ScTiZnGa [#216] by r2SCAN => electronic density of states at the Fermi level N(EF) 0.39 per eV per atom
YB6 [Pm-3m] by r2SCAN => elastic tensor component C11 482 GPa, elastic tensor component C12 28.6 GPa, elastic tensor component C44 39.1 GPa
ScHfSi2 [#38] by r2SCAN (remark: metallic, and in good metals electrons carry most of the heat) => ratio of bulk modulus to shear modulus 1.53, vl 6.09 km/s, S-wave velocity VS 3.60 km/s, Debye sound velocity vD 3.99 km/s, ΘD 459 K, amorphous limit of the lattice thermal conductivity 1.1 W m⁻¹ K⁻¹
CdI2-type cobaltous bromide, at the r2SCAN+U+rVV10 geometry by G0W0@HSE06 => calculated bandgap 4.9 eV; vs measured: CoBr2 (P-3m1): band gap 3.0 eV (film, 1 layer, scanning tunnelling spectroscopy)